Calculated properties

## wurtzite germanium carbide, -2.25% biaxial strain parallel to (0001)
GW (G₀W₀@PBE) results
calculated band gap: 2.91 eV

## CsSrCrO₄ [P2₁/m]
HSE06 results
calculated band gap: 2.25 eV

## CmPSe₄ [P1̄]
HSE06 results
calculated band gap: 2.04 eV

## C10H10F4N3NbO [Cc]
HSE06 results
calculated band gap: 3.57 eV

## C₁₋ₓSiₓ (x = 0.031) [Fd3̄m], chemically disordered alloy
HSE06 results
calculated band gap: 4.84 eV

## BaZrN₂ [I4̄2d]
HSE06 results
calculated band gap: 3.16 eV
measured: BaZrN2 (P4/nmm): band gap 1.97 eV (polycrystal, optical absorption edge)

## Bi₄Se₃ [C2/m]
HSE06 results
calculated band gap: 0.00 eV

## PdZnF₆ [R3̄]
evGW0@r2SCAN results
calculated band gap: 5.20 eV

## HfPt12In3 [P4/mmm]
r2SCAN results
calculated band gap: 0.00 eV

## Nb₃Te₄Se₂ [P3m1]
HSE06 results
calculated band gap: 0.00 eV

## ScRhGaAl4 [P4/mmm]
r2SCAN results
calculated band gap: 0.00 eV

## MnPt₇ [I4/mmm], under uniaxial strain of +0.75% in the [001] direction
PBEsol results
calculated band gap: 0.00 eV

## Cd4PbS3Te2 [R3m], on the lattice of Cd4HgS3Te2
LDA results
calculated band gap: 0.20 eV

## SrCuMnGe₂ [I4̄m2]
HSEsol results
calculated band gap: 0.00 eV

## RbIrPbH₆ [P3m1]
r2SCAN results
calculated band gap: 2.28 eV

## X2-Y2SiO5 [C2/c], +1.5% biaxial strain in the (010) plane, other dimensions held
HSE06 results
calculated band gap: 6.39 eV
measured: unstrained Y2SiO5 (C2/c): optical gap 6.69 eV (8 K)

## TlPbTiTaS6 [P21/m]
HSE06 results
calculated band gap: 0.96 eV

## Lu₄N₂TeSSe [Cm]
SCAN0 results
calculated band gap: 2.80 eV

## MgNb₂Co₃Bi₃ [Cc]
HSE06 results
calculated band gap: 1.35 eV

## chalcopyrite AgFeSe₂, r2SCAN-optimized structure
PBE0 results
calculated band gap: 2.38 eV
measured: band gap 0.23 eV (chalcopyrite)

## MnCo4Ga5 [P4/mmm]
r2SCAN results
calculated band gap: 0.00 eV

## Ca₂Zn₂As₂Te [R3̄m]
HSE06+D3 results
calculated band gap: 1.28 eV

## WOI₃ [P4₂/mnm]
HSE06 results
calculated band gap: 1.12 eV

## MgFe₂RuC [P4/mmm]
HSE06 results
calculated band gap: 0.00 eV